DFT (r2SCAN) gives Ti₆Ga₂N (P4/mmm) a shear modulus of 62.1 GPa, a tensile modulus of 163 GPa, a transverse contraction ratio of 0.31, a theoretical density of 5.48 g/cm^3, a bulk modulus under hydrostatic loading of 141 GPa and an A_U of 0.55.

r²SCAN+U gives CoPaO4 (P4/nbm) a nearest-neighbour Co–O distance of 1.89 Å and a nearest-neighbour Pa–O distance of 2.29 Å.

DFT (r2SCAN) gives Sc₅Ti₃N₈ (R3̄m) (remark: without LO-TO splitting) a highest Γ-point phonon frequency of 686 1/cm.

r²SCAN+rVV10 gives La2YTe4 (Imma) a La 5d electron count per atom (filled states) of 2.0, a La 4f electron count per atom (filled states) of 0.2, a lanthanum 4f band centre (filled states only, Fermi level at zero) of -2.44 eV, an Y 4d electron count per atom (filled states) of 2.0, a Te 5s electron count per atom (filled states) of 1.7 and a tellurium 5s band centre (filled states only, Fermi level at zero) of -11.60 eV.

r²SCAN+rVV10 gives BiCo₂MoO₄NF₂ (I4mm) an enthalpy of formation of -1.46 eV atom⁻¹.

r²SCAN+rVV10 predicts that Tl₃Ce₃NpS₈ (R3̄m) has a distance to the convex hull of 43 meV atom⁻¹, a cohesive energy of the solid of 5.00 eV atom⁻¹, a theoretical density of 5.73 g/cm^3 and a formation energy per atom including spin-orbit coupling of -1.660 eV atom⁻¹.

r²SCAN+rVV10 with HSE06 band edges predicts that a cadmium monovacancy in Ag₂CdSiTeSe₃ (Cm) has a number of unpaired electrons (q = 0) of 0.00, a number of unpaired electrons (q = -1) of 1 and a number of unpaired electrons (q = -2) of 0.00.

DFT (r2SCAN) gives the (112) surface of YNi2Ge3 (I4/mmm) (no spin) a surface energy of 1.43 J m-2.

DFT (r2SCAN) predicts that tin-119 Mössbauer spectra of Ba₂Ni₄Ga₃Sn (P4̄m2) has a δ_IS (Sn, rel. to CaSnO₃ or SnO₂) of 1.88 mm/s, a Sn quadrupole splitting of 0.99 mm/s, a Sn-site V_zz of -12.0 ×10²¹ V/m² and an EFG asymmetry parameter η at the Sn site of 0.00.

DFT (r2SCAN) gives ZnGeN2 (P-4m2) a volume per atom of 11.3 Å³ per atom. As measured, ZnGeN2 (Pna21) has a volume of 11.40 Å³/atom (diffraction).

r²SCAN with HSE06 band edges predicts that a substitutional magnesium impurity at the copper site in bytízite (Cu₃SbSe₃) (Wyckoff position 8d at (0.1, 0.05, 0.23), chemical potential limit that minimizes the defect formation energy) has a formation energy with the Fermi level at midgap of 0.99 eV.

hybrid DFT (HSE06) gives Cu₂NpI₆ (C2/m) a calculated single-spin-channel band gap of 2.97 eV.

DFT-PBEsol predicts that BeCrN₂ (R3m) has a net magnetization of 0.00 μB per atom.

DFT (r2SCAN) gives Sr₂CuAgP₂ (P6̄m2) a density of states effective mass for electrons of 2.8 m0, an effective density of states for electrons at T = 300 K of 1.2e+20 per cm³, a CB1–CB2 separation of 0.12 eV, an effective mass of holes of 0.22 m0, a m_h* (DOS) of 0.46 m0 and an effective DOS N_v (T = 300 K) of 7.9e+18 per cm³.

PET-MAD-S 1.6 (machine-learned potential) gives ScPt₂Zn₃ (P6/mmm) a lowest zone-center optical phonon frequency (negative if imaginary) of -28.32 1/cm.

hybrid DFT (HSE06) predicts that BaSr3SeTe3 (Amm2) (+1% biaxial strain in the (010) plane) has a unit cell dimension a of 4.762 Å, a b lattice parameter of 13.36 Å, a c-axis lattice parameter of 9.540 Å, a theoretical density of 4.716 g/cm^3, a ⟨d_NN⟩ of 3.295 Å and a shortest center-to-vertex distance in the Ba coordination polyhedron of 3.353 Å.